- BeAl2Po4 (I-4): r2SCAN+rVV10 mean Bader charge on beryllium atoms 1.45 e, mean Bader charge on aluminum atoms 1.74 e, mean Bader charge on polonium atoms -1.23 e
- PbZnMnF6 (P-31c): r2SCAN+U magnitude of the spin contribution to the manganese magnetic moment in the presence of SOC 4.26 μ_B, net spin moment with SOC 5.00 μB per formula unit
- LaY3Cr4O12 (Pm): r2SCAN+U conduction-band effective mass along the [10−1] axis 1.1 m₀, b-axis electron effective mass 1.3 m₀, electron mass 2° off the [101] direction 1.5 m₀
- CdGeN2 (I-42d), at 600 K: DFT (r2SCAN) wavenumber below which vibrational modes carry 50% of the heat current 53 cm⁻¹, wavenumber below which vibrational modes carry 90% of the heat current 121 cm⁻¹
- Ba2LaNbO6 (I4/m): MACE-MPA-0+D3(BJ) (machine-learned potential) E_f -3.2 eV atom⁻¹
- YAlC (Cmcm): HSE06 + SOC thermoelectric power of the undoped crystal parallel to the a axis at 300 K -20 μV K⁻¹, thermoelectric power of the undoped crystal parallel to the a axis at 600 K -34 μV K⁻¹, thermoelectric power of the undoped crystal parallel to the a axis at 900 K -37 μV K⁻¹, undoped b-axis Seebeck coefficient at 300 K -7 μV K⁻¹, undoped b-axis Seebeck coefficient at 600 K -11 μV K⁻¹, undoped b-axis Seebeck coefficient at 900 K -11 μV K⁻¹
- Y2ScAg (Imm2): DFT (r2SCAN) (remark: metallic, and in good metals electrons carry most of the heat) ratio of bulk to shear moduli (K/G) 1.75, longitudinal wave speed cL 4.29 km s⁻¹, transverse sound velocity 2.44 km s⁻¹, average speed of sound 2.72 km s⁻¹, Debye temp. 271 K, κph,min 0.57 W m⁻¹ K⁻¹
- HfTiAl6 (P-6m2): PET-OMat-S (machine-learned potential) Hill-averaged shear modulus GH 56.57 GPa, isotropic Young's modulus in the Voigt–Reuss–Hill (VRH) scheme 142.7 GPa, elastic tensor component C11 189.2 GPa, elastic tensor component C12 63.58 GPa, elastic tensor component C13 66.55 GPa, elastic tensor component C33 134.5 GPa
- Cmcm InBr(010) on P-4m2 AlInAs2(100) [zincblende (110)]: r2SCAN+rVV10 ideal work of separation 0.40 J m-2, shortest nearest-neighbor distance across the interface 2.72 Å, dipole potential step across the interface -0.63 eV
- LiTl3Ag2Mg2Hg2S10 (C222): DFT (r2SCAN) total magnetic moment per atom 0.0 μB/atom
- ScTi2 (Cmcm): DFT (r2SCAN) Sc 3d orbital occupancy per atom 1.9, normalized first moment of the occupied Sc 3d projected density of states about EF -1.14 eV, Ti 3d orbital occupancy per atom 2.9, normalized first moment of the occupied Ti 3d projected density of states about EF -1.02 eV
- Ba3SbO6 (P21/c): DFT (r2SCAN) (ρλ)_max (worst transport axis) 187 ×10⁻¹⁶ Ω m², spin polarization of the current -100 %
- BaLaHOF2 (P4/nmm): r2SCAN+rVV10 density ρ 5.20 g cm⁻³, cohesive energy (E_coh) 5.53 eV atom⁻¹
- La2Pd3Sn4Ge (P-4m2): DFT (r2SCAN) Sn 5s orbital occupancy per atom 1.4, normalized first moment of the occupied Sn 5s projected density of states about EF -7.69 eV, Sn 5p orbital occupancy per atom 2.7, normalized first moment of the occupied Sn 5p projected density of states about EF -3.11 eV, Ge 4s orbital occupancy per atom 1.5, normalized first moment of the occupied Ge 4s projected density of states about EF -8.52 eV
- Sr2CuO3 (Immm): hybrid DFT (HSE06) size of the largest magnetic moment inside any copper atomic sphere 0.63 μ_B [expt.: ordered moment = 0.06 μB (orthorhombic chain cuprate, single crystal, for Cu, muon spin rotation and neutron diffraction)]
- CrNpOSe2 (C2/m): DFT (r2SCAN) main component Vzz of the EFG tensor at O 3.29 ×10²¹ V/m², ηQ(O) 0.22, unsigned quadrupole coupling constant (QCC) of O 2.03 MHz, highest NQR transition frequency for O 0.604 MHz
- Sr7Mn4O12(010) surface (P21/c), O-terminated, with O, SrMn and O beneath: r2SCAN+U Mn magnetic moment (topmost sites, within atomic spheres) 3.51 μ_B
- Pd8Sn2P (C2/m): DFT (r2SCAN) main component Vzz of the EFG tensor at Sn -8.59 ×10²¹ V/m², ηQ(Sn) 0.27, main component Vzz of the EFG tensor at P 5.31 ×10²¹ V/m², ηQ(P) 0.33
- W2CrFe (Fm-3m): DFT-PBEsol E_f 0.1 eV atom⁻¹
- NbNi4Rh(111) surface (F-43m), Nb-terminated, with Ni beneath: DFT (r2SCAN) E_vac − EF 4.1 eV
- Ag4RhCu (I422), on the lattice of Mg4RhCu: DFT-PBEsol softest optical mode frequency at q = 0 (negative if unstable) 27.87 cm⁻¹
- HfTi4Rh (C2/m): DFT (r2SCAN) C44 63.5 GPa, C55 65.2 GPa, C66 70.7 GPa, C15 8.9 GPa, C25 -8.1 GPa, C35 -10.2 GPa
- Ba2Cu2CoO2S2(001) surface (I4/mmm), terminated by a half-occupied layer of Cu, with S beneath: DFT (r2SCAN) Co magnetic moment (topmost sites, within atomic spheres) 2.37 μ_B
- AgCuAl2Te4 (I-4), silver vacancy (V_Ag), at the chemical potential limit most favorable to the defect: r2SCAN+rVV10 with HSE06 band edges formation energy at the VBM for charge state 0 0.62 eV, formation energy at the VBM for charge state -1 0.70 eV
- Y3Mg3AuAl2 (P-62m): DFT (r2SCAN) electronic density of states N(EF) with SO coupling 0.42 per eV per atom
- Ti4Ru7Sb6 (Im-3m): DFT (r2SCAN) mean Bader basin volume V_Bader of Ti 11.3 Å3, mean Bader basin volume V_Bader of Ru 18.1 Å3, mean Bader basin volume V_Bader of Sb 20.3 Å3
- NaAlP2S6 (Fdd2): DFT (r2SCAN) shear modulus G 13 GPa, E 34 GPa
- Fd-3m C(110)/R-3m CdCN2(01-12) junction, lattice match 2: r2SCAN+rVV10 shortest nearest-neighbor distance across the interface 1.48 Å
- Cu2ZnGeTeS3 (Cm), (010) surface, ending in ZnGeTeS over Cu, from the bulk band edges: hybrid DFT (HSE06) surface IP 5.7 eV
- KEu2Cd2Sb3 (Pnma): r2SCAN+rVV10 magnetization 0.68 T, spin polarization P at the Fermi energy 81 %
- Y2TiWO8 (I-4): DFT (r2SCAN) average volume per atom 12 Å³/atom
- AlN (R-3): DFT (r2SCAN) total magnetic moment per atom 0.0 μB/atom